SnTe2 (space group P-3m1, no. 164) / DFT (PBEsol) / cell volume per atom 30.1 Å^3/atom
B3 MgTe / DFT (PBEsol) / ρ_calc 3.776 g cm⁻³ / average distance from each atom to its closest neighbor 2.789 Å / lattice parameter along the a axis 6.441 Å / mean bond length between the Mg site and its 4 nearest neighbours 2.789 Å [observed: a = 6.42 Å (zincblende); MgTe (wurtzite, P63mc): density 3.85 g/cm³]
Nowotny–Juza LiZnP, at 8 GPa / PET-OMat-S (machine-learned potential) / average lattice thermal conductivity at 300 K 19.59 W/m-K / directionally averaged lattice thermal conductivity at 300 K without isotope scattering 20.51 W/m-K
YMgCo4 (space group F-43m, no. 216) / r2SCAN meta-GGA / ρ_calc 6.70 g cm⁻³ / energy relative to competing phases 15 meV atom⁻¹ / cohesion energy 4.19 eV/atom / density of states at the Fermi level 1.08 per eV per atom
BaAlGeH (space group P3m1), +1.6% uniaxial strain along [0001] / SevenNet-0 (machine-learned potential) / cell volume per atom 22.3 Å^3/atom [observed: unstrained BaAlGeH (P3m1): volume 21.32 Å³/atom (300 K, diffraction)]
GaB2P3 (space group P3m1) / PET-MAD-S 1.6 (machine-learned potential) / bulk modulus B 126 GPa
CsSn2I4Br (space group I4/mcm) / r2SCAN+rVV10 / ρ_calc 5.15 g cm⁻³ / energy relative to competing phases 7 meV atom⁻¹ / cohesion energy 2.80 eV/atom
NbP (space group P-6m2, no. 187) / DFT (PBEsol) (remark: without LO-TO splitting) / highest optical phonon frequency at Γ 369 cm-1 [observed: NbP (non-centrosymmetric body-centred tetragonal (NbAs type), I41md): highest zone-centre phonon 389.2 cm⁻¹ (single crystal, 300 K, polarized micro-Raman)]
CaCuZn (space group P-6m2, no. 187), no spin / r2SCAN meta-GGA / calculated energy band gap 0.00 eV
KCu2NbSe4 (space group Ama2, no. 40) / HSE06 hybrid DFT / calculated energy band gap 2.27 eV
HfGeO4 (space group I41md, no. 109) / DFT (PBE) / average electron effective mass 0.33 m_0
ZnBeO2 (space group Pna21) / HSE06 hybrid DFT / calculated Eg (direct) 4.77 eV